DFT results

Crystal & Space group & System & Functional & Result & expt. \\
\hline
wurtzite BP & - & biaxially strained by -1.2% in the (11$\bar{2}$0) plane & DFT (PBEsol) & G$_{Hill}$ 167.9 GPa; Young's modulus (Voigt–Reuss–Hill average) 386.4 GPa; E(ε) − E(0) 4.894 meV per atom; average in-plane stress (tensile positive) -5.712 GPa; Voigt-Reuss-Hill Poisson ratio ν$_{VRH}$ 0.150 & unstrained BP (F-43m): shear modulus = 136 GPa, Young's modulus = 324 GPa, Poisson's ratio = 0.15 (polycrystal, derived from nanoindentation modulus and X-ray bulk modulus) \\
HgCd$_{3}$S$_{2}$Se$_{2}$ & Pmm2 & - & DFT (PBEsol) & G$_{Hill}$ 16.06 GPa; Young's modulus (Voigt–Reuss–Hill average) 44.04 GPa; Voigt-Reuss-Hill Poisson ratio ν$_{VRH}$ 0.371; polycrystalline longitudinal sound velocity 3.630 km s⁻¹; v$_{t}$ (polycrystal) 1.643 km s⁻¹ & - \\
nitratine (NaNO3) & R-3c & - & DFT (PBEsol) & G$_{Hill}$ 13.93 GPa; Young's modulus (Voigt–Reuss–Hill average) 36.01 GPa; stiffness matrix element C11 62.44 GPa; stiffness matrix element C12 22.45 GPa; stiffness matrix element C13 18.59 GPa & shear modulus = 12 GPa (nitratine, single crystal, 298 K, isotropic average), C11 = 56.81 GPa (ultrasonic), C12 = 21 GPa (by ultrasonic pulse echo, on a single crystal), C13 = 19.3 GPa (nitratine, single crystal, 298 K) \\
ScInN$_{2}$ & R3m & - & PET-OMat-S (machine-learned potential) & G$_{Hill}$ 47.52 GPa; Young's modulus (Voigt–Reuss–Hill average) 126.8 GPa; stiffness matrix element C11 212.2 GPa; stiffness matrix element C12 97.20 GPa; stiffness matrix element C13 78.01 GPa; stiffness matrix element C33 213.3 GPa & - \\